According to MACE-MPA-0 (machine-learned potential), monoclinic BaSr₂Co₃O₆ [C2, monoclinic] has an atomic volume of 16.1 Å^3/atom.

At the DFT-r2SCAN level, monoclinic thallium triborate (TlB₃O₅) [C2/c, monoclinic] shows an atomic volume of 10.9 Å^3/atom. Experimentally, TlB3O5 (P212121) has a volume of 12.18 Å³/atom (diffraction).

At the DFT-r2SCAN level, monoclinic NaAg₅F₈ [C2, monoclinic] shows an atomic volume of 13.2 Å^3/atom.

According to r2SCAN+rVV10, cubic SrCa₃Sb₃ [P2₁3, cubic] has an atomic volume of 31.2 Å^3/atom.

At the DFT-r2SCAN level, Mg3Ga2Se6 [C2] shows an atomic volume of 25.9 Å^3/atom.

According to DFT-r2SCAN, monoclinic LiFeVSe₃ [P2₁/m, monoclinic] has an atomic volume of 19.3 Å^3/atom.

According to DFT-HSE06, trigonal BeV₂O₆ [P3₂12, trigonal] has an atomic volume of 15.4 Å^3/atom.

According to r2SCAN+rVV10, Sc2MnAlBi [P4/nmm] has an atomic volume of 22.1 Å^3/atom.

According to r2SCAN+U+rVV10, Mn5AuCl12 [C2/m] has an atomic volume of 23.0 Å^3/atom.

At the r2SCAN+rVV10 level, monoclinic Er₂HfS₅ [C2/m, monoclinic] shows an atomic volume of 24.5 Å^3/atom.

According to MACE-MPA-0+D3(BJ) (machine-learned potential), monoclinic GaIn₂N₃ [Cc, monoclinic] has an atomic volume of 14.2 Å^3/atom.

According to r2SCAN+rVV10, alpha-soda ash has an atomic volume of 11.8 Å^3/atom. In the lab, Na2CO3 (C2/m) shows a volume of 11.39 Å³/atom (110 K, diffraction).